Ba1 Br1 Co1 O2 in Cmcm, orthorhombic by r²SCAN+U -> principal component of the electric field gradient at the barium site -1.72 ×10²¹ V/m², electric field gradient asymmetry η at the barium nucleus 0.73, size of the Ba NMR quadrupolar coupling CQ 9.81 MHz, highest NQR transition frequency for Ba 5.32 MHz, principal component of the electric field gradient at the cobalt site 14.5 ×10²¹ V/m², electric field gradient asymmetry η at the cobalt nucleus 0.15
Cu1 Ir5 Ti4 in P4/mmm, tetragonal by DFT-r2SCAN -> average Ti Bader charge 1.59 e, average Ir Bader charge -1.30 e, average Cu Bader charge 0.18 e
Br4 Cu1 In1 in P-42c, tetragonal by r²SCAN+rVV10 -> distance to the convex hull 44 meV per atom, cohesive energy 2.86 eV per atom, crystal density 4.66 g/cm^3
copper(II) molybdate-III in P-1, triclinic by mBEEF -> largest atomic spin magnetic moment 0.689 μ_B
Ca1 Cu1 P1 in P63/mmc, hexagonal, Cu_{Ca} center by r²SCAN with HSE06 band edges -> charge-state transition level (-/0) referenced to the VBM 0.01 eV, charge-state transition level (-/0) under the CBM 0.40 eV
Ag2 Mg3 Pt1 in P4/mmm, tetragonal by DFT-r2SCAN -> formation enthalpy -0.4 eV per atom
Heusler AuAgZn2 by DFT (LDA) -> mean atomic volume 15 Å³/atom [experiment: volume = 15.60 Å³/atom (diffraction)]
Na2PdP2O7 in C2/c, Cl on O's site, site 8f at 0.19 0.48 0.39 by r²SCAN with HSE06 band edges (remark: further charges may be stable) -> no. of unpaired electrons for defect charge +1 0.00, no. of unpaired electrons for defect charge 0 1
rhombohedral Pt2Te3(0001)/TaN(10-10) [P-6m2] junction by r²SCAN+rVV10 -> work of interfacial separation 0.44 J m⁻², minimum distance across the interface d_min 3.13 Å, work function of Pt2Te3 minus that of TaN -0.75 eV
In2 Se2 Te2 Zn1 in P1, triclinic, at 300 kelvin by r²SCAN+rVV10 -> κL ∥ a (within one 100 nm grain) 2.2 W/m-K, grain-interior phonon thermal conductivity parallel to b at 100 nm grain size 2.4 W/m-K, intragranular κ_lat along the c axis (grain size 100 nm) 2.5 W/m-K
Ba1 Cr1 O3 in C2221, orthorhombic by r²SCAN+U -> bulk modulus B0 134 GPa
C6H10MnN8O in P-1, triclinic by r²SCAN+rVV10 -> second-order elastic constant C11 28.6 GPa, second-order elastic constant C12 20.3 GPa, second-order elastic constant C13 6.5 GPa, second-order elastic constant C22 32.2 GPa, second-order elastic constant C23 10.6 GPa, second-order elastic constant C33 43.4 GPa
Al2 C1 In1 in P63/mmc, hexagonal, pressure: 2 GPa by DFT-r2SCAN -> volumetric strain -1.758 %
EuCo2P2 in I4/mmm by DFT-r2SCAN (remark: doubtful: it relaxed to a cell whose proportions differ from the given one's by over 8%) -> lowest q = 0 optical phonon frequency ν_opt (minus sign if imaginary) 106.4 cm^-1
SrTa2V2O11 in Cm, holes by r²SCAN with spin–orbit coupling -> Seebeck coefficient at 600 K and a carrier concentration of 1e+18 cm⁻³ 770 μV/K, Seebeck coefficient at 600 K and a carrier concentration of 1e+19 cm⁻³ 572 μV/K, Seebeck coefficient at 600 K and a carrier concentration of 1e+20 cm⁻³ 375 μV/K, Seebeck coefficient at 600 K and a carrier concentration of 1e+21 cm⁻³ 190 μV/K
Ag1 Au5 Se3 in Imma, orthorhombic by r²SCAN+rVV10 -> crystal density 11.57 g/cm^3, energy relative to competing phases 56 meV per atom, cohesive energy 3.40 eV per atom, electronic DOS g(EF) 0.03 per eV per atom
Cs1 O2 P1 S1 in P-1, triclinic by r²SCAN+rVV10 -> second-order elastic constant C44 9.7 GPa, second-order elastic constant C55 7.1 GPa, second-order elastic constant C66 6.8 GPa, second-order elastic constant C14 0.4 GPa, second-order elastic constant C15 -1.1 GPa, second-order elastic constant C16 -3.3 GPa
Cl5 Cs2 F1 U1 in Cm, monoclinic by r²SCAN+U -> n-type DOS effective mass 10 m_0, 300 K effective density of conduction-band states NC 8.5e+20 cm^-3, energy separation to the next conduction band of the same spin 0.00 eV, energy of the opposite-spin conduction band minimum above the CBM 0.78 eV, hole effective mass 45 m_0, valence band DOS mass 10 m_0
C7H6N6O6 in P-1 by r²SCAN+rVV10 -> bulk modulus B0 20 GPa
Zn0.375Mg0.625SiN2 in Pna21, orthorhombic, random mixed crystal by DFT-r2SCAN -> mean atomic volume 10 Å³/atom
PbUO2(SeO3)2 in Pmc21, N on O's site, site 4c at 0.35 0.35 0.61 by r²SCAN with HSE06 band edges -> emission FWHM at 300 K for electron capture in charge state 0 0.61 eV
Ca2Rh3Co2B4 in Fmmm by DFT-r2SCAN -> DOS near EF (about ±0.4 eV) 0.329 states/eV per atom
Al5 Mn2 Zr1 in I4/mmm, tetragonal by DFT-r2SCAN -> bare conduction-electron plasma energy Ep 3.03 eV, minimum unscreened ħω_p over polarizations 2.05 eV, energy of the lowest-lying plasmon 17.14 eV, solar-weighted absorptance of an optically thick sample 44 %, fraction of daylight transmitted by a 10-nm-thick film 20 %, spectral width of the hyperbolic regime 0.00 eV
6H-Ba4Ta2O9 in P63/m, hexagonal by DFT-r2SCAN -> formation enthalpy -3.2 eV per atom
melt-quenched amorphous Sb32Ge7Se61 by r²SCAN+rVV10 (remark: a learned potential made the glass; this method failed its lab check; its conductivities tend to be low) -> κAF(100 K) 0.148 W/m-K, κAF(150 K) 0.158 W/m-K, κAF(200 K) 0.162 W/m-K, κAF(250 K) 0.164 W/m-K, κAF(400 K) 0.167 W/m-K, κAF(500 K) 0.167 W/m-K
Y5S7 in C2/m by DFT-r2SCAN -> NN Y–S separation 2.68 Å
Lu1 O3 in Cmcm, orthorhombic, biaxial ε∥ = +1%, (001) plane by DFT-HSE06 -> DOS near EF (about ±0.2 eV) 0.310 states/eV per atom, energy relative to the unstrained structure 1.227 meV per atom, mean in-plane normal stress in the tension-positive convention 1.702 GPa
Co1 F4 Sn1 in P-1, triclinic by r²SCAN+U -> Néel temperature 28 K, MFA critical temperature Tc 49 K, ΘCW -51 K, spin wave (SW) bandwidth WSW 8.8 meV, maximum magnon velocity 3.7 km s⁻¹, magnon velocity (minimum) 1.4 km s⁻¹
TlLaTe2 in R-3m by r²SCAN+rVV10 -> theoretical band gap 1.2 eV
Ba2 O10 P2 Pu1 in C2/m, monoclinic by DFT-r2SCAN -> conduction-band effective mass 8.10 m_0
Cu1 Rh4 Sn3 Sr2 in P-4m2, tetragonal by DFT-r2SCAN -> Sn 5p orbital occupancy per atom 2.8, tin 5p band centre (filled states only, Fermi level at zero) -3.05 eV
Mn1 Nb2 Rh3 in Cmmm, orthorhombic by r²SCAN with spin–orbit coupling -> magnetic hardness parameter κ 1.66, theoretical (BH)_max 14 kJ/m³, spin-only saturation magnetization μ₀M_s 0.27 T